First-principles data

With r2SCAN meta-GGA, we obtain for Nb3O7F in Cm (at 600 K) an a-axis κph within one 100 nm crystallite of 3.1 W/m-K, a κL along b in a single 100 nm grain of 3.5 W/m-K and a lattice thermal conductivity along the c axis within a single 100 nm grain of 4.4 W/m-K.

Calculations on Al₃RuY₈ in P6₃mc with r2SCAN meta-GGA yield a mean net atomic charge of Y from Bader analysis of 1.27 e, a mean net atomic charge of Ru from Bader analysis of -3.23 e and a mean net atomic charge of Al from Bader analysis of -2.32 e.

Calculations on PbRb₄O₄ in P1̄ with r2SCAN meta-GGA yield a formation energy relative to the convex hull of 0.0 meV/atom, an energy of cohesion of 3.27 eV per atom, a density of 4.83 g/cc and a SOC-corrected formation energy of -1.339 eV per atom.

Calculations on Sr5MgSe5S in Cm with r2SCAN meta-GGA yield a static dielectric constant κ of 18.

Calculations on ZrMnLa₂S₆ in P2₁/c with r2SCAN shifted to the HSE06 gap yield a static refractive index n(0) of 2.69, a high-frequency dielectric constant of 7.21, a 589 nm refractive index of 2.95, a birefringence in the long-wavelength limit of 0.086, a birefringence at 589 nm of 0.141 and a photon energy at which the direct absorption coefficient reaches 1 μm⁻¹ of 2.50 eV.

With r2SCAN+rVV10, we obtain for amorphous Al40Ta37Zr18Si5 oxide (remark: a learned potential made the glass) a minimum thermal conductivity κ_min at 300 K from the Cahill model of 0.99 W/m-K, a Cahill minimum lattice thermal conductivity κ_min at high temperature of 1.1 W/m-K, a speed of sound (longitudinal) of 5.17 km/s and a transverse sound velocity vt of 2.81 km/s.

With DFT (PBEsol), we obtain for Co₈Fe(1 0 0) surface in I4/mmm (7.4 Å slab) a net spin moment of 1.8 Bohr magnetons per atom.

With r2SCAN meta-GGA, we obtain for Al₆Pd₅Mg in Cmmm a bare Drude plasma energy of 6.29 eV, a minimum unscreened plasma energy over polarizations of 5.94 eV, a lowest-energy plasmon of 17.11 eV, a plasmonic figure of merit −ε′/ε″ at 633 nm of 0.06, a solar absorptance αs (opaque) of 34 % and a VLT (10 nm film) of 33 %.

With r2SCAN+rVV10, we obtain for Ni₃Cs₂S₄ in P6₃/mmc (for T = 600 K) a phononic part of the thermal conductivity of 1.6 W/m-K, a lattice thermal conductivity without isotope scattering of 1.6 W/m-K, a lattice thermal conductivity κL for 100 nm grains of 1.4 W/m-K, a lattice thermal diffusivity of 0.96 mm²/s, an isochoric volumetric heat capacity of 1.66 MJ/(m³ K) and a heat-capacity-weighted anharmonic linewidth (% of frequency) of 2.8.

Calculations on Ti₂Ra₃O₇ in I4/mmm with r2SCAN meta-GGA yield an electric field gradient Vzz at Ti of -3.48 ×10²¹ V/m², a Ti quadrupolar asymmetry parameter ηQ of 0.00, a Ti quadrupolar coupling constant CQ (absolute value) of 20.8 MHz and a highest Ti NQR frequency of 4.45 MHz.

With r2SCAN meta-GGA, we obtain for Cu₃PS₄ in Pmn2₁ a P–S nearest-neighbor distance of 2.08 Å and a Cu–S nearest-neighbor distance of 2.26 Å.

With HSE06 hybrid DFT, we obtain for EuTlCl₃ in Cmcm a calculated band gap of 2.5 eV.

With DFT (PBEsol), we obtain for A15 PtV₃ (under 1.5 GPa pressure) a volume per atom of 13 Å3/atom. Experimentally, PtV3 (Pm-3n) at ambient pressure has a volume of 13.95 Å³/atom (diffraction).

Calculations on Ru2MnAl in P4/mmm with r2SCAN meta-GGA yield an elastic stiffness constant C11 of 350 GPa, an elastic stiffness constant C12 of 148 GPa, an elastic stiffness constant C13 of 153 GPa, an elastic stiffness constant C33 of 347 GPa, an elastic stiffness constant C44 of 162 GPa and an elastic stiffness constant C66 of 157 GPa.

Calculations on In₅ZnSr₆ in Cmmm with r2SCAN meta-GGA yield a PDOS(EF) of strontium 4d orbitals per eV per atom of Sr of 0.42, a PDOS(EF) of zinc 3d orbitals per eV per atom of Zn of 0.004, a PDOS(EF) of indium 5s orbitals per eV per atom of In of 0.040 and a PDOS(EF) of indium 5p orbitals per eV per atom of In of 0.60.

With r2SCAN+rVV10, we obtain for the (20-1) surface of La4B2CI5 in C2/m (ending in I (out of La2I) over LaI, I, La, C, C, La, I, I, LaI, La2I and I) a work function of 3.8 eV.

Calculations on Bi₂Zn₂Ba in I4/mmm with DFT (PBEsol) (remark: without LO-TO splitting) yield a top zone-centre optical mode of 218 1/cm.

Calculations on Au₂SeBr₃ in P1̄ with r2SCAN+rVV10 yield an elastic stiffness constant C45 of -3.9 GPa, an elastic stiffness constant C46 of -1.0 GPa and an elastic stiffness constant C56 of -2.7 GPa.

With PET-OMat-S (machine-learned potential), we obtain for Zn₂CuAu in Pmmn (-2.4% equibiaxial strain in (001)) a volume per atom of 14 Å3/atom. Measurements on unstrained Zn2CuAu (Fm-3m) find a volume of 14.38 Å³/atom (diffraction).

With r2SCAN meta-GGA, we obtain for the (201) surface of KBa3Zn3Al2Si18 in P23 a surface energy γ of 0.9 J/m².

With r2SCAN meta-GGA, we obtain for PdNi₂Cr in P4/mmm a Cr–Ni nearest-neighbor distance of 2.59 Å and a Ni–Pd nearest-neighbor distance of 2.59 Å.

With HSE06 hybrid DFT, we obtain for Ga5P4As in R-3m an average DOS within approximately ±0.2 eV of the Fermi level of 0.381 states/eV per atom.

Calculations on Ba₃TeO₆ in R3̄ (for T = 600 K) with r2SCAN meta-GGA yield a median MFP of heat-carrying phonons of 19 nm, a median heat-carrier speed of 2.1 km/s and a median lifetime of the phonons responsible for heat conduction of 7.9 ps.

Calculations on Pt₄Sr₂Sb₃As in P4̄m2 with HSE06 hybrid DFT yield a calculated band gap of 0.0 eV.